formula	space group	system	method	remark	result	experiment
KS2O3	Cc	self-trapped hole	r²SCAN	-	trapping energy 0.98 eV; level above valence band 2.16 eV; distortion energy 1.18 eV; hopping barrier 0.38 eV	-
Sc4InAlN6	P3m1	-	r2SCAN+rVV10	-	computed widest gap near the Fermi level 0.979 eV; computed gap between filled and empty levels 0.979 eV	-
cubic Laves phase LaNi2	-	single magnesium impurity atom	r²SCAN	it replaces La; with a chemical potential of -0.23 eV for the replaced atom	heat of solution from its element -0.33 eV	-
MgO	Fm-3m	Fe_i defect, in the growth that favours it most	r2SCAN with HSE06 band edges	further charges may be stable	formation energy with Fermi level in mid gap 8.28 eV	-
AgAlTeSe	I212121	-	r2SCAN+rVV10	-	vibrational free energy (50 K) 28 meV/atom; vibrational free energy (100 K) 21 meV/atom; vibrational free energy (200 K) -5 meV/atom; vibrational free energy (298 K) -41 meV/atom; vibrational free energy (600 K) -196 meV/atom; vibrational free energy (1000 K) -460 meV/atom	-
Ga5P3Se3	Pmm2	O on P's site, site 1c at 0.5 0 0.75	HSE06	-	transition level above valence band (+1/0) 0.68 eV; transition level below conduction band (+1/0) 0.91 eV; transition level above valence band (0/-1) 1.08 eV; transition level below conduction band (0/-1) 0.52 eV	-
Sc3RuZn2	P4/mmm	-	r²SCAN	-	absorption of a small sphere in water (400 to 700 nm) 16 μm²/μm³; absorption of a small sphere in water (700 to 1350 nm) 8.2 μm²/μm³	-
Sr3As4	Fdd2	-	HSE06	-	volume 28.8 Å³ per atom	volume 28.30 Å³/atom (diffraction)
BaCaMgSbP	Cmc21	C_Sb defect, in the growth that favours it most	r2SCAN+rVV10 with HSE06 band edges	further charges may be stable	formation energy with Fermi level in mid gap 2.90 eV	-
SrNiF6	R-3m	(01-12) surface, ending in F over 2 F	r2SCAN+U	-	surface energy 0.64 J/m²	-
ordered Mg0.5Cd0.5Se	P3m1	Se_i defect	r2SCAN+rVV10 with HSE06 band edges	-	unpaired electrons (charge +2) 0.00; unpaired electrons (charge +1) 1; unpaired electrons (charge 0) 0.00; unpaired electrons (charge -2) 0.00	-
Hf3SnO8	P2	(010) surface	r²SCAN	-	surface energy 1.48 J/m²	-
CaY2Si2S8	Cc	-	r²SCAN	-	hole mass (at 3° from [10−1]) 3.5 m_e; hole mass (along b) 9.0 m_e; hole mass (at 20° from the normal to the ab plane) 10 m_e	-
Ca3Al2O6	I4/mmm	La on Ca's site, site 4e at 0 0 0.18	r2SCAN with HSE06 band edges	-	transition level above valence band (+1/0) 3.55 eV; transition level below conduction band (+1/0) 0.65 eV; transition level above valence band (0/-1) 4.00 eV; transition level below conduction band (0/-1) 0.21 eV	-
BaMnPdAs2	I-4m2	-	r²SCAN	-	magnetic moment 0.00 μB per atom	-
glassy (ZrO2)0.6(MgO)0.4	-	-	r2SCAN+rVV10	a learned potential made the glass	density 4.81 g/cm³	-
YScSbTe	R3m	-	r2SCAN+rVV10	-	electrons per atom (filled shells, Sb 5p) 3.9; band centre from the Fermi level (filled shells, Sb 5p) -2.83 eV; electrons per atom (filled shells, Te 5s) 1.7; band centre from the Fermi level (filled shells, Te 5s) -12.18 eV; electrons per atom (filled shells, Te 5p) 4.6; band centre from the Fermi level (filled shells, Te 5p) -3.83 eV	-
Y3MoN5	P21/c	-	r²SCAN	-	volume 15.4 Å³ per atom	-
Au3NbTe4	P-43m	-	HSE06	-	computed band gap 1.61 eV	-
K2Pd3US6	Fmmm	-	PBEsol+U	-	highest polar longitudinal frequency 353 cm-1	-
ScTi3N4	Cmmm	-	r²SCAN	-	mean Bader charge (Sc) 1.78 e; mean Bader charge (Ti) 1.86 e; mean Bader charge (N) -1.84 e	-
CaGaGe	P63/mmc	-	r²SCAN	-	elastic constant (C11) 129 GPa; elastic constant (C12) 35.1 GPa; elastic constant (C13) 34.8 GPa; elastic constant (C33) 58.8 GPa; elastic constant (C44) 43.2 GPa	-
BaNiAl4	Cmcm	-	r²SCAN	-	reflectance (450 nm) 58 %; reflectance (550 nm) 61 %; reflectance (633 nm) 61 %; reflectance (650 nm) 61 %	-
YbPO4	I41/amd	-	HSEsol	-	computed least direct gap 4.71 eV	-
ZrV3Rh6	P21/m	-	r²SCAN	-	volume 14.3 Å³ per atom	-
BiMgO3	Pnma	electron transport	HSE06 + SOC	-	Seebeck coefficient at 300 K (doping 1e+18 per cm³) 7 μV/K; Seebeck coefficient at 300 K (doping 1e+19 per cm³) 6 μV/K; Seebeck coefficient at 300 K (doping 1e+20 per cm³) -7 μV/K; Seebeck coefficient at 300 K (doping 1e+21 per cm³) -38 μV/K	-
C21H14N2O2	P-1	-	r2SCAN+rVV10	-	formation energy 0.01 eV per atom	-
Au(111) bonded to YVO4(110) (zircon structure)	-	-	r2SCAN+rVV10	this method failed a lab check: a work of adhesion's change between two substrates	work of separation 0.470 J/m²; work of adhesion (at most twice the metal's surface energy) 0.469 J/m²; contact angle 128 degrees	-
Pr2Ga	Pnma	-	r²SCAN	-	nearest neighbours (Pr–Ga) 3.12 Å	-
Ba2CuSbO6	Fm-3m	-	r2SCAN+U	-	largest atomic moment 0.90 μB; magnetisation 0.00 T; size of the spin polarisation at Fermi level 0.00 %; lead of parallel spins over the best other order -43 meV per magnetic atom	-
Sn0.481Hf0.519Se2	P-3m1	random alloy	r2SCAN+rVV10	-	mixing energy 41.2 meV/atom; interaction parameter 0.496 eV per shared site; density 6.54 g/cm³; volume above Vegard's law 1.1 %	-
Ba6In5	Immm	-	r²SCAN	-	mean Bader charge (Ba) 1.09 e; mean Bader charge (In) -1.31 e	-